DFT results

With DFT-r2SCAN, we obtain for Ag2Zr3 (I4/mmm) (remark: metallic, and in good metals electrons carry most of the heat) a bulk over shear modulus of 2.39, a longitudinal sound speed of 4.57 km/s, a transverse sound speed of 2.37 km/s, a mean sound speed of 2.65 km/s, a Debye temperature of 288 K and a minimum lattice thermal conductivity of 0.69 W/(m K). Calculations on DyLiO2 (Pnma) with DFT-r2SCAN yield a bulk over shear modulus of 1.99, a longitudinal sound speed of 5.66 km/s, a transverse sound speed of 3.11 km/s, a mean sound speed of 3.46 km/s, a Debye temperature of 446 K and a minimum lattice thermal conductivity of 1.2 W/(m K). Calculations on SbN2Te2 (C2/m) with r2SCAN+rVV10 (remark: metallic, and in good metals electrons carry most of the heat) yield a bulk over shear modulus of 2.16, a longitudinal sound speed of 2.20 km/s, a transverse sound speed of 1.18 km/s, a mean sound speed of 1.32 km/s, a Debye temperature of 127 K and a minimum lattice thermal conductivity of 0.27 W/(m K). Calculations on La8Ge5P (I-4) with DFT-r2SCAN (remark: metallic, and in good metals electrons carry most of the heat) yield a bulk over shear modulus of 1.89, a longitudinal sound speed of 3.87 km/s, a transverse sound speed of 2.16 km/s, a mean sound speed of 2.40 km/s, a Debye temperature of 233 K and a minimum lattice thermal conductivity of 0.48 W/(m K). Calculations on PuB4 (P4/mbm) with DFT-r2SCAN (remark: metallic, and in good metals electrons carry most of the heat) yield a bulk over shear modulus of 1.06, a longitudinal sound speed of 6.59 km/s, a transverse sound speed of 4.26 km/s, a mean sound speed of 4.68 km/s, a Debye temperature of 642 K and a minimum lattice thermal conductivity of 1.8 W/(m K). Calculations on C12H14CoN4O5Se2 (P-1) with r2SCAN+rVV10 yield a bulk over shear modulus of 3.02, a longitudinal sound speed of 3.68 km/s, a transverse sound speed of 1.76 km/s, a mean sound speed of 1.98 km/s, a Debye temperature of 268 K and a minimum lattice thermal conductivity of 0.83 W/(m K). With r2SCAN+rVV10, we obtain for Sn2Au3Sb2 (C2/m) (remark: metallic, and in good metals electrons carry most of the heat) a bulk over shear modulus of 3.86, a longitudinal sound speed of 3.21 km/s, a transverse sound speed of 1.41 km/s, a mean sound speed of 1.59 km/s, a Debye temperature of 164 K and a minimum lattice thermal conductivity of 0.40 W/(m K). Calculations on Ga3La3Ge (Imm2) with DFT-r2SCAN (remark: metallic, and in good metals electrons carry most of the heat) yield a bulk over shear modulus of 1.43, a longitudinal sound speed of 4.25 km/s, a transverse sound speed of 2.56 km/s, a mean sound speed of 2.83 km/s, a Debye temperature of 284 K and a minimum lattice thermal conductivity of 0.59 W/(m K). Calculations on C4H3CuI2N2 (P21/c) with r2SCAN+rVV10 yield a bulk over shear modulus of 2.96, a longitudinal sound speed of 2.95 km/s, a transverse sound speed of 1.42 km/s, a mean sound speed of 1.60 km/s, a Debye temperature of 191 K and a minimum lattice thermal conductivity of 0.52 W/(m K). Calculations on Lu(OH)2Br (P21/m) with r2SCAN+rVV10 yield a bulk over shear modulus of 1.70, a longitudinal sound speed of 3.95 km/s, a transverse sound speed of 2.27 km/s, a mean sound speed of 2.52 km/s, a Debye temperature of 327 K and a minimum lattice thermal conductivity of 0.90 W/(m K). Calculations on cubic barium metatitanate (Pm-3m) with DFT-r2SCAN yield a bulk over shear modulus of 1.52, a longitudinal sound speed of 7.48 km/s, a transverse sound speed of 4.42 km/s, a mean sound speed of 4.90 km/s, a Debye temperature of 625 K and a minimum lattice thermal conductivity of 1.7 W/(m K). Experimentally, BaTiO3 (P4mm) has a longitudinal speed of sound of 5.5 km/s and a transverse speed of sound of 3.03 km/s (293 K, sample density 5.5 g/cm3). Calculations on Al4MnLa (Pmma) with DFT-r2SCAN (remark: metallic, and in good metals electrons carry most of the heat) yield a bulk over shear modulus of 1.25, a longitudinal sound speed of 5.82 km/s, a transverse sound speed of 3.62 km/s, a mean sound speed of 3.99 km/s, a Debye temperature of 446 K and a minimum lattice thermal conductivity of 1.0 W/(m K). With DFT-r2SCAN, we obtain for Hf3Zr3FeTe2 (P-62m) (remark: metallic, and in good metals electrons carry most of the heat) a bulk over shear modulus of 1.89, a longitudinal sound speed of 4.58 km/s, a transverse sound speed of 2.55 km/s, a mean sound speed of 2.84 km/s, a Debye temperature of 307 K and a minimum lattice thermal conductivity of 0.71 W/(m K). Calculations on V5Sb4 (I4/m) with DFT-r2SCAN (remark: metallic, and in good metals electrons carry most of the heat) yield a bulk over shear modulus of 1.64, a longitudinal sound speed of 4.15 km/s, a transverse sound speed of 2.41 km/s, a mean sound speed of 2.67 km/s, a Debye temperature of 291 K and a minimum lattice thermal conductivity of 0.67 W/(m K). With DFT-r2SCAN, we obtain for AuPt2Sr5 (I4/mcm) (remark: metallic, and in good metals electrons carry most of the heat) a bulk over shear modulus of 2.62, a longitudinal sound speed of 2.82 km/s, a transverse sound speed of 1.42 km/s, a mean sound speed of 1.59 km/s, a Debye temperature of 150 K and a minimum lattice thermal conductivity of 0.32 W/(m K). With DFT-r2SCAN, we obtain for Al3VHf2 (R-3m) (remark: metallic, and in good metals electrons carry most of the heat) a bulk over shear modulus of 1.24, a longitudinal sound speed of 5.84 km/s, a transverse sound speed of 3.64 km/s, a mean sound speed of 4.01 km/s, a Debye temperature of 462 K and a minimum lattice thermal conductivity of 1.1 W/(m K). Calculations on NiV2O6 (C2/c) with r2SCAN+U yield a bulk over shear modulus of 1.97, a longitudinal sound speed of 5.74 km/s, a transverse sound speed of 3.16 km/s, a mean sound speed of 3.52 km/s, a Debye temperature of 445 K and a minimum lattice thermal conductivity of 1.2 W/(m K). Calculations on In2SrGeSi (P3m1) with DFT-r2SCAN (remark: metallic, and in good metals electrons carry most of the heat) yield a bulk over shear modulus of 1.66, a longitudinal sound speed of 4.13 km/s, a transverse sound speed of 2.39 km/s, a mean sound speed of 2.65 km/s, a Debye temperature of 265 K and a minimum lattice thermal conductivity of 0.56 W/(m K). Calculations on PdTe2 (C2/m) with r2SCAN+rVV10 (remark: metallic, and in good metals electrons carry most of the heat) yield a bulk over shear modulus of 2.94, a longitudinal sound speed of 3.62 km/s, a transverse sound speed of 1.75 km/s, a mean sound speed of 1.97 km/s, a Debye temperature of 200 K and a minimum lattice thermal conductivity of 0.46 W/(m K). Experimentally, PdTe2 (trigonal CdI2 type, P-3m1) has a Debye temperature of 202 K (single crystal, calorimetric, thermal relaxation calorimetry). Calculations on Ti4ZnC2Bi (P-6m2) with DFT-r2SCAN (remark: metallic, and in good metals electrons carry most of the heat) yield a bulk over shear modulus of 1.67, a longitudinal sound speed of 5.74 km/s, a transverse sound speed of 3.31 km/s, a mean sound speed of 3.67 km/s, a Debye temperature of 445 K and a minimum lattice thermal conductivity of 1.1 W/(m K). Calculations on Ca2Ba2Sb2S (I4/mmm) with r2SCAN+rVV10 yield a bulk over shear modulus of 1.51, a longitudinal sound speed of 4.14 km/s, a transverse sound speed of 2.46 km/s, a mean sound speed of 2.72 km/s, a Debye temperature of 248 K and a minimum lattice thermal conductivity of 0.47 W/(m K). With DFT-r2SCAN, we obtain for In2Sc4O9 (P-3c1) a bulk over shear modulus of 2.34, a longitudinal sound speed of 7.57 km/s, a transverse sound speed of 3.95 km/s, a mean sound speed of 4.42 km/s, a Debye temperature of 574 K and a minimum lattice thermal conductivity of 1.6 W/(m K). With r2SCAN+rVV10, we obtain for BiSnLa (Cmcm) (remark: metallic, and in good metals electrons carry most of the heat) a bulk over shear modulus of 1.62, a longitudinal sound speed of 3.54 km/s, a transverse sound speed of 2.06 km/s, a mean sound speed of 2.28 km/s, a Debye temperature of 216 K and a minimum lattice thermal conductivity of 0.43 W/(m K). Calculations on ZnIrRhCa2 (Imm2) with DFT-r2SCAN (remark: metallic, and in good metals electrons carry most of the heat) yield a bulk over shear modulus of 2.45, a longitudinal sound speed of 4.31 km/s, a transverse sound speed of 2.22 km/s, a mean sound speed of 2.48 km/s, a Debye temperature of 271 K and a minimum lattice thermal conductivity of 0.65 W/(m K).